Crystal	Space group	System	Method	Remark	Highest Γ-point phonon frequency [1/cm]	experiment
hexagonal YZn$_{3}$Al$_{2}$	P6/mmm, no. 191	-	hybrid DFT (HSE06)	without LO-TO splitting	336	-
zircon-type lutetium phosphate	I4$_{1}$/amd, no. 141	at 4 GPa	DFT (r2SCAN)	without LO-TO splitting	1090	LuPO4 (I41/amd) at ambient pressure: highest zone-centre phonon = 1067 cm⁻¹ (295 K, micro-Raman)
monoclinic Ta$_{4}$CuAgAl$_{6}$	C2/m, no. 12	-	DFT (r2SCAN)	without LO-TO splitting	360	-
tetragonal SnGe$_{3}$	P$\bar{4}$m2, no. 115	-	DFT (r2SCAN)	without LO-TO splitting	263	-
monoclinic CaTiF$_{5}$	C2/c, no. 15	-	r²SCAN+U	without LO-TO splitting	597	-
tetragonal CuMg$_{2}$GaSe$_{4}$	I$\bar{4}$2m, no. 121	-	DFT (r2SCAN)	without LO-TO splitting	304	-
CsCa4As3	P4/mmm	-	PET-OMAD-S (machine-learned potential)	without LO-TO splitting	238	-
Fr2CdTe2	Ibam	on the lattice of Fr2ZnTe2	DFT-PBEsol	without LO-TO splitting	164	-
orthorhombic BaMg$_{2}$F$_{7}$	Cmmm, no. 65	-	DFT (r2SCAN)	has imaginary modes; without LO-TO splitting	525	-
monoclinic Cd$_{2}$Sn$_{2}$AsSb$_{3}$	C2, no. 5	-	DFT-PBEsol	without LO-TO splitting	205	-
CoNi3Pt2	P3m1	-	MACE-MPA-0 (machine-learned potential)	without LO-TO splitting	255	-
Hf4TaNbC6	C2/m	-	DFT (r2SCAN)	without LO-TO splitting	708	-
tetragonal Ga$_{4}$P$_{2}$AsSb	P$\bar{4}$m2, no. 115	-	DFT (r2SCAN)	without LO-TO splitting	360	-
VRh3Ga2	P4/mmm	-	PET-OMat-S (machine-learned potential)	without LO-TO splitting	273	-
NbS2F2	P-1	-	r²SCAN+D3(BJ)	without LO-TO splitting	595	-
tetragonal Ta$_{2}$PdSb$_{3}$	P$\bar{4}$m2, no. 115	-	PET-OMat-S (machine-learned potential)	without LO-TO splitting	196	-